DFT results

Q: What does DFT (r2SCAN) give for Cs3TlNp2O9 (P-3m1)?
A: The electronic band gap at the r2SCAN level without SOC is 0.75 eV.

Task: estimate the r²SCAN + spin-orbit coupling result for conduction electrons in BaGa2B2O7 (Cmcm).
Answer: Seebeck coefficient S at T = 900 K and doping concentration 1e+18 cm⁻³ -532 μV/K, Seebeck coefficient S at T = 900 K and doping concentration 1e+19 cm⁻³ -336 μV/K and Seebeck coefficient S at T = 900 K and doping concentration 1e+20 cm⁻³ -155 μV/K

Q: What does DFT-PBEsol give for the point defect Va_Cu^× (next to 6 Co, 2 Cu and 4 Ni) in Co5Ni3Cu2 (Pm) (40-atom supercell, referenced to the pure elements) (remark: doubtful: it relaxed to a cell whose proportions differ from the given one's by over 8%)?
A: The defect formation energy is 1.46 eV.

Q: What does DFT (r2SCAN) give for Y8Pd2Au (C2/m)?
A: The bulk modulus is 56 GPa.

Q: What does DFT-PBEsol give for Ba3LaS4 (010) (P2/c) (8.7 Å thick layer)?
A: The workfunction is 1.72 eV.

Q: What does DFT (r2SCAN) give for the (0001) surface of Ba3ZnO4 (R-3c)?
A: The surface energy per unit area is 0.53 J/m^2.

Q: What does HSE06+D3 give for LiH (Fm-3m)?
A: The isotropic shear modulus is 55.9 GPa, the isotropic modulus of elasticity E is 117 GPa, the isotropic Poisson's ratio is 0.0487, the C11 is 115 GPa, the C12 is 7.5 GPa and the C13 is 7.5 GPa.
Experimentally, it has a shear modulus of 35.9 GPa (polycrystal, 298 K, 6Li isotope, ultrasound), a Young's modulus of 79.3 GPa (polycrystal, 298 K, 7Li isotope, Voigt average of single-crystal constants, ultrasound), a Poisson's ratio of 0.08 (polycrystal, 298 K, 7Li isotope, ultrasound), a C11 of 63.6 GPa (single crystal, ultrasonic sound velocity) and a C12 of 14.8 GPa (NaCl type, single crystal, 298 K, 7Li isotope, ultrasonic).

Q: What does DFT (r2SCAN) give for CrFe3As4 (Pm)?
A: The G is 65.2 GPa, the Young modulus is 151 GPa, the Poisson's ratio σ is 0.16, the crystal density is 7.25 g cm⁻³, the B is 73.4 GPa and the A^U is 0.59.

Task: estimate the B3LYP result for Tl2O (R-3m) (remark: it relaxed far from the starting structure).
Answer: calculated minimum vertical gap between the valence and conduction bands 2.23 eV

Task: estimate the SevenNet-l3i5+D3(BJ) (machine-learned potential) result for silicon diselenide (Ibam) (pressure: 6 GPa) (remark: doubtful: it relaxed to a cell whose proportions differ from the given one's by over 8%).
Answer: lowest zone-centre optic mode frequency (negative when imaginary) 60.84 cm-1

Q: What does hybrid DFT (HSE06) give for the point defect Lu_Hf in monoclinic hafnia (P21/c)?
A: The E(+/0) - E_VBM is 0.24 eV, the E_CBM - E(+/0) is 5.45 eV, the E(0/−) - E_VBM is 0.49 eV and the E_CBM - E(0/−) is 5.20 eV.

Q: What does r²SCAN+rVV10 shifted to the HSE06 gap give for PaBr3Cl (Cmcm)?
A: The long-wavelength index of refraction is 1.84, the high-frequency relative permittivity is 3.40, the refractive index at 589 nm is 1.88, the birefringence Δn at long wavelengths is 0.176, the birefringence Δn at 589 nm is 0.194 and the Abbe number is 32.